GGA-PBEsol predicts that Hf3Ir2CuInSb2 (Imm2) has a volume of 20 Å³ per atom. r²SCAN predicts that Zn<sub>4</sub>Pt<sub>15</sub>Sb (P4/mmm) has a volume of 15 Å³ per atom. r²SCAN gives Sr<sub>2</sub>NI (R-3m) a volume of 27 Å³ per atom. As measured, it has a volume of 26.69 Å³/atom (150 K, diffraction). rVV10 gives C<sub>3</sub>Br<sub>5</sub>AuClN (P2<sub>1</sub>/m) (remark: doubtful: the cell's symmetry or starting geometry may have kept it from a lower structure) a volume of 25 Å³ per atom. DFT-LDA gives La3In2Ga (P-3m1) a volume of 28 Å³ per atom. GGA-PBEsol predicts that MgS (P63mc) (at 10 GPa) has a volume of 20 Å³ per atom. Measurements on MgS (Fm-3m) at ambient pressure find a volume of 17.61 Å³/atom (diffraction). GGA-PBEsol gives LuNbS4 (P2/c) a volume of 20 Å³ per atom. r²SCAN+rVV10 predicts that MnBaGeS<sub>4</sub> (Fdd2) has a volume of 26 Å³ per atom.